{"compound": "ScMnGe", "space_group": "#189", "method": "r²SCAN", "shear modulus of elasticity [GPa]": 65, "Young's modulus [GPa]": 158}
{"compound": "SmPtP", "space_group": "#187", "method": "r²SCAN", "shear modulus of elasticity [GPa]": 53.4, "Young's modulus [GPa]": 141, "Poisson's ratio (μ)": 0.32, "density ρ [g/cm^3]": 10.5, "hydrostatic bulk modulus [GPa]": 128, "universal anisotropic index": 0.22}
{"compound": "lithium disilicate", "space_group": "#37", "method": "r²SCAN", "shear modulus of elasticity [GPa]": 52.5, "Young's modulus [GPa]": 130, "Poisson's ratio (μ)": 0.24, "density ρ [g/cm^3]": 2.46, "hydrostatic bulk modulus [GPa]": 81.5, "universal anisotropic index": 0.31, "experiment": "Young's modulus 122 GPa (polycrystal, 295 K, ultrasonic resonance), Poisson's ratio 0.19 (polycrystal), density 2.454 g/cm³ (orthorhombic); Li2Si2O5 (amorphous): shear modulus 30 GPa"}
{"compound": "Y2FeGaO6", "space_group": "#14", "method": "r2SCAN+U", "shear modulus of elasticity [GPa]": 93, "Young's modulus [GPa]": 240}
{"compound": "FeOF3", "space_group": "#2", "method": "r2SCAN+U+rVV10", "shear modulus of elasticity [GPa]": 18.3, "Young's modulus [GPa]": 45.3, "Poisson's ratio (μ)": 0.24, "density ρ [g/cm^3]": 2.85, "hydrostatic bulk modulus [GPa]": 9.9, "universal anisotropic index": 20}
{"compound": "MgVAsO6", "space_group": "#163", "method": "r²SCAN", "shear modulus of elasticity [GPa]": 72.9, "Young's modulus [GPa]": 187, "Poisson's ratio (μ)": 0.28, "density ρ [g/cm^3]": 4.49, "hydrostatic bulk modulus [GPa]": 135, "universal anisotropic index": 0.58}
{"compound": "LuNiGa", "space_group": "#62", "method": "r²SCAN", "shear modulus of elasticity [GPa]": 36, "Young's modulus [GPa]": 99}
{"compound": "CrNi6Rh", "space_group": "#69", "method": "r²SCAN", "shear modulus of elasticity [GPa]": 99.5, "Young's modulus [GPa]": 256, "Poisson's ratio (μ)": 0.29, "density ρ [g/cm^3]": 9.30, "hydrostatic bulk modulus [GPa]": 199, "universal anisotropic index": 0.88}